Calculations on Nb4V2Mo3 (P-3m1) (+1% biaxial strain in the (0001) plane) with SevenNet-l3i5 (machine-learned potential) yield a volume of 16.5 Å³ per atom.

With HSE06, we obtain for orthorhombic WSnO4 a volume of 13.9 Å³ per atom. In experiments on it, the volume is 13.65 Å³/atom (diffraction).

Calculations on Ba6IrN (C2/m) with r2SCAN+rVV10 yield a volume of 43.8 Å³ per atom.

Calculations on ordered Ga0.5In0.5As0.5Sb0.5 (P3m1) with PET-MAD-S 1.6 (machine-learned potential) yield a volume of 28.7 Å³ per atom.

With r2SCAN, we obtain for BaRhSn (P4/nmm) a volume of 29.1 Å³ per atom.

Calculations on Fe3TlCd2 (P4/mmm) with LDA yield a volume of 15.2 Å³ per atom.

Calculations on NiZrO3 (R-3) with PET-OMat-S (machine-learned potential) yield a volume of 11.7 Å³ per atom.

Calculations on Na2MgSiTe4 (I-42m) with r2SCAN+D4 yield a volume of 29.1 Å³ per atom.

Calculations on Cl (Fmmm) (at 2 GPa) with rVV10 yield a volume of 24.5 Å³ per atom. As measured, Cl (Cmce) at ambient pressure has a volume of 27.53 Å³/atom (22 K, diffraction).

Calculations on ordered Hf0.25Ti0.75O2 (Cm) with PET-OMat-S+D3(BJ) (machine-learned potential) yield a volume of 12.1 Å³ per atom.

Calculations on Ba2SrRuS6 (R-3) with MACE-MPA-0 (machine-learned potential) (remark: not the ground state) yield a volume of 26.4 Å³ per atom.

Calculations on Cu2TlAlSeS3 (P1) with HSE06 yield a volume of 21.2 Å³ per atom.

Calculations on Sr3Ga2Cu2O5Se2 (I4/mmm) with PBEsol yield a volume of 14.7 Å³ per atom.

Calculations on SnGe8Pb3 (Pmm2) (at 0.5 GPa) with r2SCAN yield a volume of 27.9 Å³ per atom.

Calculations on C3ClN (P2_1/m) with vdW-DF3-opt1 yield a volume of 16.4 Å³ per atom.

With r2SCAN, we obtain for NbAg4 (I4/m) (-1% biaxial strain in the (001) plane) a volume of 17.2 Å³ per atom.

Calculations on La2Y3Pt2 (P-1) with PET-OMat-S (machine-learned potential) yield a volume of 28.5 Å³ per atom.

Calculations on Mg2GeS4 (Pnma) with r2SCAN yield a volume of 20.5 Å³ per atom.

Calculations on NaV2O5 (Pmn2_1) with r2SCAN+U yield a volume of 12.2 Å³ per atom. When it is measured, the volume is 12.25 Å³/atom (diffraction).

Calculations on ordered CaHf0.5Ti0.5O3 (P4/mbm) with PBEsol yield a volume of 11.9 Å³ per atom.

Calculations on ordered Mg0.8Cd0.2Sb2 (I4_1) with r2SCAN+rVV10 yield a volume of 30.8 Å³ per atom.

Calculations on TiCl2Br2 (P2/c) with rev-vdW-DF2 yield a volume of 27.0 Å³ per atom.

With HISS+SOC, we obtain for SrNiTeO6 (P312) a volume of 12.9 Å³ per atom.

With r2SCAN, we obtain for Fe2Ni8Al (C2/m) a volume of 11.0 Å³ per atom.

Calculations on Li3NpHf2S6 (C2/m) with r2SCAN yield a volume of 18.5 Å³ per atom.

With PBEsol, we obtain for ScTaCoSi2 (C2/m) (at 2 GPa) a volume of 14.3 Å³ per atom.

With PBEsol, we obtain for EuPdGe3 (I4mm) a volume of 19.6 Å³ per atom.

Calculations on Ca2AgAuO4 (C2/m) with vdW-DF yield a volume of 14.7 Å³ per atom.

With r2SCAN+rVV10, we obtain for Ba2Sb (I4/mmm) a volume of 42.6 Å³ per atom.

Calculations on Ni3Co (P63/mmc) (+2.4% biaxial strain in the (0001) plane) with PBEsol yield a volume of 10.7 Å³ per atom.

With r2SCAN, we obtain for Ba2Zn6Sn3 (P-62m) a volume of 24.6 Å³ per atom.

With HISS, we obtain for TiCuAl2 (R3m) a volume of 14.9 Å³ per atom.